DFT results

MgRh5 (R32), at 12 GPa by PBEsol → DOS within ~0.2 eV of EF 1.328 states/eV per atom
Pt₃S₂Te₂Se₂, 2D sheet, +2% biaxial strain in its plane by optB86b-vdW → electron affinity χ 4.5 eV
MgₓAg₁₋ₓTe (x = 0.75) (P6₃mc), random mixed crystal by r2SCAN+rVV10 → volume 33 Å3/atom
VAs2 (C2/m), holes by r2SCAN with spin–orbit coupling (remark: The undoped crystal's own electrons and holes change the coefficient by 10 μV/K or more up to 10²¹ per cm³ at 300 K, up to 10²¹ at 600 K and up to 10²¹ at 900 K, and the second set's often at heavier doping and lower temperature too. Those values, of which some even have their sign reversed, hang on the overlap, and on giving electrons and holes the same relaxation time. r2SCAN can close a real gap. HSE06 gives these bands no gap) → peak τ-scaled power factor σS²/τ at 300 K 4.1 ×10¹⁰ W/(m K² s), peak τ-scaled power factor σS²/τ at 600 K 9.1 ×10¹⁰ W/(m K² s), peak τ-scaled power factor σS²/τ at 900 K 10 ×10¹⁰ W/(m K² s)
Al₅Sc₄La (P4/mmm) by r2SCAN (remark: metallic, and in good metals electrons carry most of the heat) → Pugh's ductility index (B/G) 1.82, longitudinal sound velocity vL 5.90 km/s, shear-wave speed cs 3.33 km/s, vm 3.70 km/s, Debye temperature (ΘD) 401 K, κL,min 0.93 W m-1 K-1
4H-silicon carbide, silicon–vacancy defect pair (Si(C)–V(C)) by HSE06 (remark: Si_C–v_C can rearrange into a lower defect) → association energy for (Si(C)-V(C))²⁺ formed from Si(C)⁰ + V(C)²⁺ (> 0 is attractive) 0.63 eV, association energy for (Si(C)-V(C))⁺ formed from Si(C)⁰ + V(C)⁺ (> 0 is attractive) 1.08 eV, association energy for (Si(C)-V(C))⁰ formed from Si(C)⁰ + V(C)⁰ (> 0 is attractive) 1.52 eV, association energy for (Si(C)-V(C))⁻ formed from Si(C)⁰ + V(C)⁻ (> 0 is attractive) 1.50 eV
KIO2F2 (Pca21) by r2SCAN (remark: signs depend on the cell's orientation) → second-order nonlinear coefficient d33 -5.83 pm/V, second-order nonlinear coefficient d32 -0.89 pm/V, second-order nonlinear coefficient d31 -0.10 pm/V
SnNiAg₂F₈ (P2/m) by r2SCAN+U → Vzz at the Ag nucleus -5.91 ×10²¹ V/m², silver electric field gradient (EFG) asymmetry parameter 0.50, Vzz at the Ni nucleus -12.2 ×10²¹ V/m², nickel electric field gradient (EFG) asymmetry parameter 0.03, magnitude of the Ni quadrupole coupling constant 47.8 MHz, highest pure quadrupole resonance frequency of nickel 23.9 MHz
V₂Ta₂BaO₁₁ (R3̄m) by r2SCAN+U → calculated smallest direct gap 3.10 eV; vs experiment: band gap = 2.36 eV (powder, UV-vis diffuse reflectance)
AlMg₂CuSe₄ (I4̄2m) by an optimally tuned hybrid (PBE-based) → tuned short-range Fock exchange fraction α 28.0 %, spread of the WF selected for tuning 4.33 Å²
ZnPtLa (Pnma) by r2SCAN → volume 21 Å3/atom
Ba₆Si₂O (101̄) (P2₁/c), Ba-terminated, with Ba and Ba beneath by r2SCAN → mean in-plane tensile surface stress 1.0 N/m
Pb₆Se₃S₂ (C2/m) by HSE06 → E_f -0.4 eV per atom
MoW₂Te₄Se₂ (P6̄m2) by r2SCAN+rVV10 → electron mass m* in the basal (ab) plane 0.46 m0
IrCu2 (P-3m1) by r2SCAN → CIELAB lightness 85, CIELAB red-green coordinate a* 1, CIELAB yellow-blue coordinate b* 4, CIELAB chroma C* 5
CdLi₃Na₃I₈ (R3̄m) by r2SCAN+rVV10 → mean Bader atomic volume of sodium 9.9 Å³, mean Bader atomic volume of lithium 4.3 Å³, mean Bader atomic volume of cadmium 18.8 Å³, mean Bader atomic volume of iodine 50.6 Å³
ScGeSe₃ (Cmc2₁) by HSE06 with spin–orbit coupling → ratio of c-axis electrical conductivity to relaxation time at 300 K without doping 230 ×10¹⁸ per Ω m s, ratio of c-axis electrical conductivity to relaxation time at 600 K without doping 230 ×10¹⁸ per Ω m s, ratio of c-axis electrical conductivity to relaxation time at 900 K without doping 230 ×10¹⁸ per Ω m s
Zn₅Ir₂La₅ (C2/m) by r2SCAN → mean Bader charge on lanthanum atoms 1.31 e, mean Bader charge on iridium atoms -1.68 e, mean Bader charge on zinc atoms -0.64 e
C₁₅H₁₅N₃S (P1̄) by r2SCAN+rVV10 → per-atom electron population of the occupied S(3p) states 4.4, VBM-referenced center of mass of the occupied S 3p partial DOS -1.30 eV
K₂TiO₆H₆ (R3̄) by r2SCAN+rVV10 → electron DOS effective mass 41 m0, effective conduction band density of states (300 K) 6.5e+21 cm⁻³, energy separation to the next conduction band 0.29 eV, hole effective mass mp* 6.2 m0, DOS effective mass m*_DOS (holes) 5.7 m0, effective DOS Nv (T = 300 K) 3.4e+20 cm⁻³
ZrRuSi (P-62m), (0001) surface by the study of adsorption in HSE06+D4 (starting from r2SCAN's structures) → energy change on hydrogen adsorption using the HSE06 hybrid functional with Grimme's D4 dispersion -1.267 eV
Ta₂HfN (P4/nmm) by PET-OMAD-S (machine-learned potential) → G_Hill 72.23 GPa, E_Hill 193.6 GPa, elastic stiffness coefficient c11 270.1 GPa, elastic stiffness coefficient c12 159.4 GPa, elastic stiffness coefficient c13 169.9 GPa, elastic stiffness coefficient c33 282.5 GPa
Rb4Mg3H10 (Cmce), interstitial H by r2SCAN with HSE06 band edges → zero-phonon line for hole capture in charge state -1 2.49 eV, E_rel (h⁺ capture at q = -1) 1.91 eV
I4̄2d AgGaSe₂(110) on top of I4̄2d CdGeAs₂(110) by r2SCAN+rVV10 → work of separation W_sep 1.14 J m-2, minimum film–substrate interatomic distance 2.41 Å, interface dipole potential step 0.25 eV
Pt₂PdPTe (P2₁/m) by SCAN → calculated energy band gap 0.0 eV
TaScSr₂O₆ (P2₁/c), at 300 K by r2SCAN → frequency below which phonons contribute 50% of κL 66 1/cm, frequency below which phonons contribute 90% of κL 289 1/cm
Hf₅K₄O₁₂ (101̄1) (P3̄m1) by r2SCAN (remark: about 0.7 eV more on a face of like energy) → surface semilocal IP 5.08 eV, E_vac − E_CBM (semilocal DFT) 1.28 eV
Cu3Cr4Se8 (Imm2) by r2SCAN → max. atomic moment 2.92 μB, μ0M 0.44 T, magnitude of the spin polarization at the Fermi level 63 %, energetic preference for ferromagnetism over the lowest-lying alternative ordering 23 meV per magnetic atom
rhombohedral lanthanum aluminate by PBE+D3 → elastic stiffness coefficient c33 376 GPa, elastic stiffness coefficient c44 113 GPa, elastic stiffness coefficient c66 90.7 GPa; vs experiment: C33 = 411 GPa (Brillouin scattering and ultrasound), C44 = 121 GPa (Brillouin scattering and ultrasound), C66 = 93 GPa (Brillouin scattering and ultrasound)
CeB₄O₈H₂Cl (Cc) by r2SCAN+U → mean onsite force constant of the cerium atoms 168 N/m, mean onsite force constant of the hydrogen atoms 276 N/m, mean onsite force constant of the boron atoms 602 N/m, mean onsite force constant of the oxygen atoms 456 N/m, mean onsite force constant of the chlorine atoms 67 N/m
CuAgSe₂ (C2/m) by r2SCAN → elastic constant C46 -3.0 GPa
Sc₄SbS₃ (I4/mmm), on the lattice of Sc4AsS3 by r2SCAN → calculated energy band gap 0.0 eV